{"formula": "BaV4O9", "sg": "P2/c", "xc": "r2SCAN+U", "rms displacement along one axis at 298 K (Ba) [Å]": 0.108, "rms displacement along one axis at 298 K (V) [Å]": 0.069, "rms displacement along one axis at 298 K (O) [Å]": 0.087}
{"formula": "NaMn2O4", "sg": "Pnma", "xc": "r2SCAN+U", "bulk over shear modulus": 1.61, "longitudinal sound speed [km/s]": 6.87, "transverse sound speed [km/s]": 4.01, "mean sound speed [km/s]": 4.44, "Debye temperature [K]": 611, "minimum lattice thermal conductivity [W/(m K)]": 1.8}
{"formula": "AgNbS3", "sg": "P-1, No. 2", "xc": "r2SCAN+rVV10 shifted to the HSE06 gap", "calculated onset above band gap [eV]": 0.15, "onset of direct absorption at 10 per μm [eV]": 1.31, "direct absorption at 589 nm [per μm]": 34, "efficiency of an ideal solar cell 0.5 μm thick by direct absorption [%]": 16.9}
{"formula": "BN", "sg": "F-43m", "case": "N vacancy", "xc": "r2SCAN with HSE06 band edges", "remark": "further charges may be stable", "transition level above valence band (+3/+2) [eV]": 0.50, "transition level below conduction band (+3/+2) [eV]": 5.29, "transition level above valence band (+2/+1) [eV]": 0.77, "transition level below conduction band (+2/+1) [eV]": 5.02, "transition level above valence band (+1/-3) [eV]": 4.56, "transition level below conduction band (+1/-3) [eV]": 1.23}
{"formula": "Rb3GdAs2S8", "sg": "C2/c, No. 15", "xc": "r2SCAN+rVV10", "volume [Å³ per atom]": 28.5}
{"formula": "Ruddlesden-Popper Sr2IrO4", "xc": "DFT (r2SCAN)", "volume [Å³ per atom]": 13.9, "measured": "volume 13.89 Å³/atom (diffraction)"}
{"formula": "Nb2Ni2Rh", "sg": "P4/mbm, No. 127", "xc": "DFT (r2SCAN)", "nearest neighbours (Ni–Ni) [Å]": 2.38, "nearest neighbours (Nb–Ni) [Å]": 2.45, "nearest neighbours (Ni–Rh) [Å]": 2.65}
{"formula": "SrMnNiSi2", "sg": "C2, No. 5", "case": "on the lattice of SrMnNiGe2", "xc": "hybrid DFT (HSE06)", "calculated band gap [eV]": 0.00}